We ran r2SCAN with HSE06 band edges on a S dopant on an O site in beta-SbO$_{2}$ (C2/c) (Wyckoff site 8f, x = 0.19, y = 0.45, z = 0.68) and found that its FWHM at 300 K of the luminescence from electron capture by a centre of charge +1 is 0.50 eV.
We ran r²SCAN on ZnHfN$_{2}$ (P3m1) (for T = 600 K) and found that its a-axis phonon thermal conductivity κ$_{ph}$ is 4.5 W/(m·K), its lattice thermal conductivity along the b axis is 4.5 W/(m·K) and its phonon thermal conductivity parallel to c is 3.2 W/(m·K).
We ran r²SCAN on ScNpO$_{4}$(OH)$_{2}$ (P-1) and found that its hole effective mass at 21° from the c axis is 1.2 m0, its hole eff. mass (21° from [1−11]) is 3.7 m0 and its hole eff. mass (13° from [110]) is 8.4 m0.
We ran r2SCAN+rVV10 with HSE06 band edges on C on P's site in BaCaZnP2 (Cmc21) (site 4a at 0 0.16 0.55, in the growth that favours it most) and found that its formation energy (charge +1, Fermi level at VBM) is 2.95 eV, its formation energy (charge 0, Fermi level at VBM) is 2.75 eV and its formation energy (charge -1, Fermi level at VBM) is 3.26 eV.
When the (10-11) surface of CaScMg6 (P-6m2) (ending in ScMg over CaMg and, on the other side, ending in 2 Mg over 2 Mg and CaMg) is calculated with r²SCAN, the average surface energy of the two slab faces is 0.88 J m⁻² and the average isotropic surface stress (positive = tensile) is 0.4 N/m.
When a Cr dopant on a P site in Ag$_{3}$PS$_{4}$ (Pmn2$_{1}$) (1 out of 4) is calculated with LDA, the net magnetic moment of the simulation cell (spin only) is 1 Bohr magnetons and the largest atomic spin magnetic moment is 1.266 Bohr magnetons.
When Y$_{2}$Au$_{2}$In (P4/mbm) is calculated with r²SCAN, the 5p-projected electron count per In site in the occupied bands is 2.4 and the E$_{F}$-referenced center of mass of the occupied In 5p partial DOS is -2.26 eV.
We ran LDA on the Ag$_{4}$Sn (101) surface (I4/m) (film 7.1 angstroms in thickness) (remark: doubtful: it includes the strain energy of another functional's geometry) and found that its surface formation energy is 1.13 J m⁻².
When the PtSbTe (001) surface (P2$_{1}$3) (film 6.5 angstroms in thickness) is calculated with HSE06, the computed bandgap is 0.00 eV.
When RuGe$_{2}$ (C2/m) is calculated with r²SCAN, the volume-normalised absorption cross-section of a small spherical particle in water over 400–700 nm is 6.0 μm²/μm³ and the volume-normalised absorption cross-section of a small spherical particle in water over 700–1350 nm is 1.5 μm²/μm³.
We ran r2SCAN+rVV10 with HSE06 band edges on the ZnSe(110)/CuAlSe$_{2}$(110) heterointerface and found that its valence band lineup (ZnSe measured from CuAlSe$_{2}$) is -0.48 eV.
When MgIn$_{2}$Ge (P4/mmm) is calculated with r²SCAN, the lightness in the CIE L*a*b* color space is 92, the CIELAB a* (+ red, − green) is 0.00, the CIELAB b* is -1 and the chroma C* is 1.
When K$_{5}$BrI$_{4}$ (I4/mmm) is calculated with PET-MAD-S 1.6 (machine-learned potential), the bulk modulus K is 12 GPa.
When ScHfTaO$_{6}$ (P4$_{2}$nm) is calculated with r²SCAN (remark: without LO-TO splitting), the highest-frequency Γ mode without LO–TO splitting is 836 cm-1.
When CsBiSnI$_{6}$ (P312) is calculated with r2SCAN+rVV10, the electron band mass is 1.40 m0.
When MgAl$_{2}$N (P6$_{3}$/mmc) is calculated with SevenNet-0 (machine-learned potential) (remark: doubtful: it relaxed to a cell whose proportions differ from the given one's by over 8%), the bulk modulus K is 83 GPa.
We ran r²SCAN on Ni6Zn5Al (P2/m) and found that its electric field gradient V$_{zz}$ at Al is -0.67 ×10²¹ V/m², its η$_{Q}$(Al) is 0.23, its size of the Al NMR quadrupolar coupling C$_{Q}$ is 2.38 MHz and its highest nuclear quadrupole resonance frequency of aluminum is 0.706 MHz.
We ran HSE06 on the Sr$_{2}$SnSbAs (100) surface (P2$_{1}$/m) (SnSb-terminated, with Sr beneath, from the bulk band edges) and found that its E$_{vac}$ − E$_{CBM}$ is 3.33 eV.
We ran r2SCAN+rVV10 on MgCd$_{2}$ZnSe$_{4}$ (I-4) and found that its second-order elastic constant C$_{11}$ is 70.2 GPa, its second-order elastic constant C$_{12}$ is 49.4 GPa, its second-order elastic constant C$_{13}$ is 49.1 GPa, its second-order elastic constant C$_{33}$ is 69.5 GPa, its second-order elastic constant C$_{44}$ is 25.9 GPa and its second-order elastic constant C$_{66}$ is 26.4 GPa.
When cesium tetrachloroplatinate (P4/mmm, no. 123) is calculated with r2SCAN+rVV10, the phonon free energy at 50 K is 23 meV per atom, the phonon free energy at 100 K is 16 meV per atom, the phonon free energy at 200 K is -13 meV per atom, the phonon free energy at 298 K is -52 meV per atom, the phonon free energy at 600 K is -216 meV per atom and the phonon free energy at 1000 K is -494 meV per atom.
We ran DD-r2SCANH on ceria (CeO$_{2}$) (biaxial ε$_{∥}$ = -1%, (001) plane) and found that its computed minimum direct band gap is 3.473 eV. Experimentally, unstrained CeO2 (cubic fluorite, Fm-3m) has a smallest direct gap of 3.27 eV (powder, UV-vis absorption).
We ran r2SCAN shifted to the HSE06 gap on SrCu$_{4}$S$_{3}$ (Cmcm) and found that its computed absorption onset relative to the band gap is 0.49 eV, its photon energy at which the direct absorption coefficient reaches 10 μm⁻¹ is 2.69 eV, its α$_{direct}$ at λ = 589 nm is 6.5 per μm and its ideal PCE at 0.5 μm absorber thickness (direct transitions only) is 18.8 %.
We ran r²SCAN on Ti$_{3}$Fe$_{2}$Be (P4/mmm) and found that its 3d-projected electron count per Ti site in the occupied bands is 2.9, its E$_{F}$-referenced center of mass of the occupied Ti 3d partial DOS is -2.25 eV, its 3d-projected electron count per Fe site in the occupied bands is 6.9 and its E$_{F}$-referenced center of mass of the occupied Fe 3d partial DOS is -2.13 eV.
When Y$_{2}$MnPt$_{4}$Al$_{3}$ (P-4m2) is calculated with r²SCAN, the formation energy from the elements is -1.11 eV/atom.
When Fr$_{3}$Ag$_{2}$Br$_{7}$ (I4/mmm) is calculated with r2SCAN+rVV10, the density of electronic states at ε$_{F}$ is 0.19 per eV per atom.
When Al$_{2}$O$_{3}$ (C2/m) is calculated with HSE06, the clamped-ion dielectric permittivity ε(∞) is 2.95, the optical refractive index is 1.72, the birefringence is 0.010, the sub-bandgap reflectance is 0.070 and the electronic polarisability is 4.32 Å³ per formula unit. In experiments on Al2O3 (phase not stated), the electronic permittivity is 3.13 (square of refractive index). In experiments on Al2O3 (sapphire, R-3c), the refractive index is 1.769 (at 589.3 nm, 293 K) and the size of the birefringence is 0.0079 (single crystal, at 900 nm).
We ran r2SCAN with HSE06 band edges on Al on Ge's site in MgGeTeO6 (P-31c) (in equilibrium with the phases into which the crystal would decompose) (remark: further charges may be stable) and found that its formation energy (charge -1, Fermi level at VBM) is 3.35 eV.
When Ag$_{2}$ZrSe$_{3}$ (Cmc2$_{1}$) is calculated with MACE-MPA-0 (machine-learned potential), the lowest q = 0 optical phonon frequency ν$_{opt}$ (minus sign if imaginary) is 27.97 cm-1.
When LaZnFeSnO$_{6}$ (Pc) is calculated with HSE06, the maximum absolute site-projected moment within Fe spheres is 3.94 Bohr magnetons and the maximum absolute site-projected moment within O spheres is 0.14 Bohr magnetons.
We ran r²SCAN on Mg$_{2}$Pd$_{2}$Ga$_{3}$ (C2/m) and found that its formation energy from the elements is -0.54 eV/atom.
When C$_{5}$H$_{12}$N$_{2}$S (P2$_{1}$/c) (under an applied pressure of 0.5 GPa) is calculated with HSE06+D3(BJ) (remark: doubtful: the cell isn't fully relaxed), the computed bandgap is 5.09 eV.
We ran r2SCAN with HSE06 band edges on a Ba dopant on a K site in KCuZrSe$_{3}$ (Cmcm) and found that its (+/0) donor level above the valence band is 1.01 eV and its (+/0) donor level below the conduction band is 0.00 eV.